Simulation summary

Ca₂La₃ (R3̄m) by r²SCAN (remark: metallic, and in good metals electrons carry most of the heat) → bulk over shear modulus 1.62, longitudinal sound speed 3.04 km/s, transverse sound speed 1.77 km/s, mean sound speed 1.96 km/s, Debye temperature 170 K, minimum lattice thermal conductivity 0.31 W/(m K)
Y₄GaTe₂S (P2/m) by r²SCAN+rVV10 → permittivity at 633 nm (ε1) 2.5, permittivity at 633 nm (ε2) 8.0
La2Rh3Si5 (Ibam) by r²SCAN → percent change of axes for 1 percent of volume (a) 0.29, percent change of axes for 1 percent of volume (b) 0.28, percent change of axes for 1 percent of volume (c) 0.43
Sr₂Ag₃Sn₅ (Ibam) by r²SCAN → nearest neighbours (Ag–Sn) 2.70 Å, nearest neighbours (Sr–Sn) 3.44 Å
Zr₂O₂TeS (Imma) by rev-vdW-DF2 → hole mass (harmonic mean over directions) 0.510 m_e
U₂Rh₂In (P4/mbm) by r²SCAN → shear modulus 37.5 GPa, Young's modulus 102 GPa, Poisson ratio 0.36, density 12.6 g/cm³, hydrostatic bulk modulus 117 GPa, universal anisotropy index 0.13
Co₂(TeO₃)Cl₂ (P2₁/m) by r²SCAN+U+rVV10 → gap slope with pressure -16.7 meV/GPa, calculated gap slope with log volume 0.82 eV, calculated least direct gap slope with log volume 0.92 eV, log moment slope with log volume 0.03, hydrostatic bulk modulus 49.1 GPa
antiperovskite Ca₃SnO, Li on the Ca site by HSE → transition level above valence band (0/-1) 0.00 eV, transition level below conduction band (0/-1) 0.37 eV
Y₂CoIr₃Si₄ (P4̄m2) by r²SCAN → width of hyperbolic range 0.00 eV, mean interband ε2 from 800 to 2500 nm 38
V₄WRu (Cmmm) by r²SCAN → volume 14 Å³ per atom
Tl₂Se₃ (C2/c), (111̄) slab, top layer Tl, then Tl and Se, from the bulk band edges by HSE → surface ionization energy 4.5 eV
RbSmSe₂ (R3̄m) by r²SCAN+rVV10 (remark: 4f levels left out) → energy above hull 0.0 meV/atom, density 5.22 g/cm³
Mg2Sn2PAs3 (Pm) by r²SCAN → formation energy -0.4 eV per atom
crystalline Ta₃ScN₄–Al₂O₃ interface, with 7 interfacial O atoms per nm² by r²SCAN with HSE06 band edges (remark: a learned potential made the glass; doubtful) → hole barrier 3.173 eV
ilmenite-type MgGeO₃ (R3̄) by WC → calculated smallest direct gap 4.141 eV [measured: MgGeO3 (Pbca): optical gap = 5.68 eV (polycrystal, 295 K, diffuse reflectance)]
La₂Mo₂O₉ (P1) by r²SCAN (remark: signs depend on the cell's orientation) → piezoelectric stress coefficient (e11) -0.01 C/m², piezoelectric stress coefficient (e12) 0.25 C/m², piezoelectric stress coefficient (e13) -0.51 C/m², piezoelectric stress coefficient (e14) 0.08 C/m², piezoelectric stress coefficient (e15) -0.02 C/m², piezoelectric stress coefficient (e16) 0.46 C/m²
Tl₆SeI₄ (P4/mnc) by r²SCAN+rVV10 → volume 37 Å³ per atom [measured: volume = 37.04 Å³/atom (diffraction)]
Sc₂IrPtGa₄ (Amm2) by r²SCAN → interband ε2 (0.5 eV) 49, interband ε2 (0.75 eV) 29, interband ε2 (1 eV) 24, interband ε2 (1.25 eV) 21, interband ε2 (1.5 eV) 24, interband ε2 (2 eV) 18
ScPdGa (Pnma), (100) slab, top layer Sc, then Sc and, on the other side, top layer Ga, then Pd by r²SCAN → mean surface energy 1.47 J/m², mean tensile surface stress averaged over directions 1.1 N/m
Ag3CuAl2 (Amm2) by r²SCAN → density of states within about 0.2 eV of the Fermi level 0.245 states/eV per atom
FeCoIrGa (F4̄3m) by r²SCAN → sizes of spin moments (with spin-orbit coupling, Fe) 3.19 μB, sizes of spin moments (with spin-orbit coupling, Co) 1.66 μB, sizes of spin moments (with spin-orbit coupling, Ir) 0.40 μB, net spin moment (with spin-orbit coupling) 4.99 μB per formula unit
YScHf (Cmcm) by r²SCAN → field gradient Vzz (Y) 7.06 ×10²¹ V/m², field gradient's asymmetry (Y) 0.17, field gradient Vzz (Sc) 1.04 ×10²¹ V/m², field gradient's asymmetry (Sc) 0.81, quadrupole coupling size (Sc) 5.52 MHz, highest NQR line (Sc) 1.10 MHz
zinc-blende GaAs (F-43m), S on As's site next to a vacancy of As by HSE (remark: S_As–v_As(-1) can rearrange into a lower defect; the host may rearrange around S_As–v_As(-1); S_As–v_As can rearrange into a lower defect; v_As can rearrange into a lower defect) → binding energy (positive if they attract) (Fermi level at the conduction band's bottom) 0.61 eV
Al₅C₃N (P6₃/mmc), O on the N site, in the growth regime where the defect forms most readily by r²SCAN with HSE06 band edges → formation energy with Fermi level in mid gap 0.16 eV
Ba₄Co₆F₁₉ (C2) by r²SCAN+U → rms displacement at 298 K (Ba, a) 0.091 Å, rms displacement at 298 K (Ba, b) 0.093 Å, rms displacement at 298 K (Ba, c) 0.090 Å, rms displacement at 298 K (Co, a) 0.090 Å, rms displacement at 298 K (Co, b) 0.094 Å, rms displacement at 298 K (Co, c) 0.091 Å
Ba₃Hg₁₀In (C2/m), neutral In-on-Hg antisite (11-fold site), simulation box of 28 atoms by GGA-PBEsol → density of states within about 0.4 eV of the Fermi level 0.472 states/eV per atom
LaLuO₃ (Pnma), -3.6% (100) biaxial strain by r²SCAN → lattice constant a 6.211 Å, lattice constant b 8.085 Å, lattice constant c 5.616 Å, density 8.524 g/cm³, mean distance to the nearest neighbour 2.207 Å, shortest distance from O to its first shell of neighbours 2.166 Å
Cs₂BaNp₂S₇ (I4/mmm) by r²SCAN+rVV10 → energy above hull 70 meV/atom, cohesive energy 4.64 eV/atom, density 4.95 g/cm³, formation energy with spin-orbit coupling -1.703 eV/atom
YCo2Ge2 (I4/mmm), (101) surface, ending in Co over Ge by r²SCAN → work function 4.6 eV
Nb₅S₄ (I4/m) by r²SCAN → elastic constant (C16) 25.1 GPa
MgSn₂O₅ (Cmcm), Al on the Sn site by HSE → transition level above valence band (+1/0) 1.01 eV, transition level below conduction band (+1/0) 2.59 eV, transition level above valence band (0/-1) 1.38 eV, transition level below conduction band (0/-1) 2.22 eV
La6ZnSn2 (P-62m) by r²SCAN → electrons per atom (filled shells, La 5d) 2.3, band centre from the Fermi level (filled shells, La 5d) -1.37 eV, electrons per atom (filled shells, La 4f) 0.1, band centre from the Fermi level (filled shells, La 4f) -0.97 eV, electrons per atom (filled shells, Zn 3d) 9.9, band centre from the Fermi level (filled shells, Zn 3d) -7.13 eV